Calculated properties

formula  space group  case  functional  result  experiment
WTiSi  Pnma  -  PBEsol+DMFT  Sommerfeld constant 4.005 mJ/(mol K²)  -
AlB2-type ScB2  -  -  r2SCAN with the coupling to phonons  r2SCAN Sommerfeld coefficient 2.62 mJ/(mol K²)  Sommerfeld coefficient = 2.199 mJ/(mol K²)
Sc3Au2Sn3  P-62m  -  r2SCAN  energy above the convex hull 123 meV/atom; energy of cohesion 4.28 eV per atom; total density of states (TDOS) at EF 0.55 per eV per atom; unenhanced Sommerfeld coefficient γ 10.40 mJ/(mol K²); mass density 8.61 g/cm³; spin-orbit-corrected formation energy per atom -0.704 eV per atom  -
Cu3PtNi3  R3m  -  PBEsol+DMFT  Sommerfeld constant 49.763 mJ/(mol K²)  -
Zr2Ta4Zn3C3  C2/c  -  r2SCAN  energy above the convex hull 38 meV/atom; energy of cohesion 6.46 eV per atom; total density of states (TDOS) at EF 0.44 per eV per atom; unenhanced Sommerfeld coefficient γ 12.5 mJ/(mol K²); mass density 10.61 g/cm³; spin-orbit-corrected formation energy per atom -0.595 eV per atom  -
BiSn2In  Pmmn  -  r2SCAN+rVV10  energy above the convex hull 68 meV/atom; energy of cohesion 2.98 eV per atom; total density of states (TDOS) at EF 0.45 per eV per atom; unenhanced Sommerfeld coefficient γ 4.20 mJ/(mol K²); mass density 8.28 g/cm³; spin-orbit-corrected formation energy per atom 0.050 eV per atom  -
Al6Pt2Ti3Ta  P3m1  -  PBEsol+DMFT  Sommerfeld constant 32.47 mJ/(mol K²)  -
Eu4Bi2O  I4/mmm  -  r2SCAN+rVV10  energy above the convex hull 0.0 meV/atom; energy of cohesion 4.23 eV per atom; total density of states (TDOS) at EF 0.07 per eV per atom; unenhanced Sommerfeld coefficient γ 1.19 mJ/(mol K²); mass density 8.54 g/cm³; spin-orbit-corrected formation energy per atom -1.708 eV per atom  -
PtSbS  P213  -  r2SCAN  energy above the convex hull 29 meV/atom; energy of cohesion 4.19 eV per atom; total density of states (TDOS) at EF 0.42 per eV per atom; unenhanced Sommerfeld coefficient γ 2.97 mJ/(mol K²); mass density 9.52 g/cm³; spin-orbit-corrected formation energy per atom -0.436 eV per atom  Sommerfeld coefficient = 4.23 mJ/(mol K²) (from 2 to 4.5 K, from the heat capacity, on a polycrystal)
infinite-layer CuCaO2  -  uniaxial strain ε = +2% along [100]  PBEsol+DMFT  Sommerfeld constant 3.960 mJ/(mol K²)  -
Ni5Si  Cmmm  (010) face, t_film = 15.3 Å  PBEsol+DMFT  Sommerfeld constant 39.342 mJ/(mol K²)  -
InLa  Cmcm  -  r2SCAN  energy above the convex hull 23 meV/atom; energy of cohesion 3.80 eV per atom; total density of states (TDOS) at EF 0.86 per eV per atom; unenhanced Sommerfeld coefficient γ 4.08 mJ/(mol K²); mass density 6.32 g/cm³  -
Pd3Ag3Te8  R-3m  -  r2SCAN+rVV10  energy above the convex hull 111 meV/atom; energy of cohesion 3.20 eV per atom; total density of states (TDOS) at EF 0.69 per eV per atom; unenhanced Sommerfeld coefficient γ 23.0 mJ/(mol K²); mass density 7.31 g/cm³; spin-orbit-corrected formation energy per atom -0.139 eV per atom  -
VHfTaS6  R3  -  PBEsol+DMFT  Sommerfeld constant 69.642 mJ/(mol K²)  -
Fe6Ni5Cu  Cmmm  -  r2SCAN  energy above the convex hull 23 meV/atom; energy of cohesion 4.66 eV per atom; total density of states (TDOS) at EF 0.52 per eV per atom; unenhanced Sommerfeld coefficient γ 14.6 mJ/(mol K²); mass density 8.50 g/cm³  -
Zn7Au6  R-3m  -  r2SCAN  energy above the convex hull 85 meV/atom; energy of cohesion 2.51 eV per atom; total density of states (TDOS) at EF 0.24 per eV per atom; unenhanced Sommerfeld coefficient γ 7.3 mJ/(mol K²); mass density 13.41 g/cm³; spin-orbit-corrected formation energy per atom -0.141 eV per atom  -
Cu5Sn4 with Al on 6 of 12 Sn sites  -  -  r2SCAN  volumetric change from elements to compound -2.27 %; ΔHf -0.104 eV/atom; formation energy relative to competing phases 0.068 eV/atom  -
Mg2Ga2Se3S2  P-3m1  -  r2SCAN+rVV10  Cv(50 K) 55.8 J/(mol K); Cv(100 K) 126.9 J/(mol K); Cv(200 K) 187.2 J/(mol K); Cv(298 K) 206.1 J/(mol K); Cv(600 K) 219.6 J/(mol K); Cv(1000 K) 222.3 J/(mol K)  -
KLiZnO2  C2/m  -  r2SCAN  Cv(50 K) 18.5 J/(mol K); Cv(100 K) 47.0 J/(mol K); Cv(200 K) 83.5 J/(mol K); Cv(298 K) 101.5 J/(mol K); Cv(600 K) 118.0 J/(mol K); Cv(1000 K) 122.0 J/(mol K)  -
Mo2Re2S3Te5  P3m1  -  PBEsol+DMFT  Sommerfeld constant 19.21 mJ/(mol K²)  -
GaPd5  Cmmm  -  r2SCAN  energy above the convex hull 22 meV/atom; energy of cohesion 4.22 eV per atom; total density of states (TDOS) at EF 0.90 per eV per atom; unenhanced Sommerfeld coefficient γ 12.66 mJ/(mol K²); mass density 11.32 g/cm³  -
Pd2Co2Ti3As4  Pm  -  r2SCAN  energy above the convex hull 82 meV/atom; energy of cohesion 4.61 eV per atom; total density of states (TDOS) at EF 0.57 per eV per atom; unenhanced Sommerfeld coefficient γ 14.6 mJ/(mol K²); mass density 7.54 g/cm³  -
CuGd3O6  P-1  -  harmonic phonons (r2SCAN+U, with PBEsol's Born charges)  ratio of upper to lower edge of the lowest phonon band gap (r2SCAN+U, 1 if no gap) 1.02; zero-point vibrational energy (ZPVE) calculated with r2SCAN+U 58.1 meV/atom; r2SCAN+U vibrational entropy S_vib at 298 K 221 J/(mol K); vibrational heat capacity Cv at 298 K from r2SCAN+U harmonic phonons 201 J/(mol K); volumetric specific heat at 298 K from r2SCAN+U harmonic phonons 2.50 MJ/(m³·K)  -
GaZn2Fe5  I4/mmm  -  r2SCAN  energy above the convex hull 21 meV/atom; energy of cohesion 3.69 eV per atom; total density of states (TDOS) at EF 0.43 per eV per atom; unenhanced Sommerfeld coefficient γ 8.00 mJ/(mol K²); mass density 8.05 g/cm³  -